Computed values

compound  space group  case  lab value  theory  cell volume per atom [Å³ per atom]
C9H8N12O8  P-1  -  -  r2SCAN+rVV10  10.1
orthorhombic Ag6Au5Sb  #71  -  -  DFT (r2SCAN)  18.0
tetragonal BiSn2Sr  #123  -  -  r2SCAN+rVV10  29.4
hexagonal AgCuIn2  #187  -  -  MACE-MPA-0 (machine-learned potential)  20.0
monoclinic Br4Cl2RuTl2  #12  -0.75% biaxial strain in the (010) plane  -  DFT (r2SCAN)  28.8
rhombohedral InNaO2  #166  -  -  MS-B86bl  12.9
monoclinic Na2S4O6·2H2O  #5  -  -  DFT (r2SCAN)  13.3
tetragonal Ag2BeSnTe4  #82  -  -  DFT (r2SCAN)  30.3
PdCuBiO  P4/nmm  -  -  DFT (r2SCAN)  18.7
orthorhombic GaGd4Hg2Pt  #47  -2.25% uniaxial strain along [010]  -  HISS  24.5
trigonal AlAs2NSb2  #164  -  -  OFR2  18.8
triclinic Li2S2ScSe2Tl  #1  -  -  r2SCANh  24.9
tetragonal AsBrCa3Cl2  #123  -  -  rVV10  28.0
wurtzite CdO  -  +1.5% biaxial strain in the (10-10) plane  unstrained CdO (Fm-3m): volume = 12.95 Å³/atom (diffraction)  DFT (LDA)  15.9
monoclinic O8RaTc2  #12  -  -  DFT (r2SCAN)  17.1
orthorhombic B4Mn  #71  -  B4Mn (C2/m): volume = 7.33 Å³/atom (diffraction)  N12  7.3
rhombohedral Be2CdS2Se  #160  -  -  r2SCAN-L  18.6
orthorhombic AlO4W  #65  +1.2% biaxial strain in the (010) plane  unstrained AlO4W (C2/m): volume = 9.78 Å³/atom (diffraction)  DFT (PBEsol)  10.1
NiAs-type ScTe  -  -2% biaxial strain in the (11-20) plane  -  OFR2  24.5
tetragonal GaN  #136  at 12 GPa  GaN (P63mc) at ambient pressure: volume = 11.52 Å³/atom (diffraction)  Tersoff (force field)  11.5
monoclinic CdHg2S4Zn  #8  -  -  DFT (PBEsol)  23.5
cubic Ag6Ba12Ga  #204  -  -  DFT (r2SCAN)  41.8
NiAs-type PtSn  P63/mmc  +1.5% biaxial strain in the (11-20) plane  unstrained PtSn (P63/mmc): volume = 19.91 Å³/atom (diffraction)  DFT (PBEsol)  20.2
spinel CdCr2Se4  -  -  volume = 22.07 Å³/atom (diffraction)  optB86b-vdW  22.4
hexagonal Br12Sn3Tl5  #189  -  -  r2SCAN+rVV10  33.9
Sn3PbGe4Si4  P1  -  -  hybrid DFT (HSE06)  25.7
B6As5Sb  Pm  -  -  DFT (PBEsol)  14.3
orthorhombic ordered Sc0.75In0.25N  #65  -  -  DFT (PBEsol)  11.5
tetragonal GaSc5Zn4  #123  -  -  DFT (r2SCAN)  18.5
tetragonal AgCLu2Ru  #123  -  -  vdW-DF2  19.5
CsHg2GaSe4  I222  -  -  TM  31.3
monoclinic BCRu  #11  2 + 2 superlattice  -  DFT (PBEsol)  8.7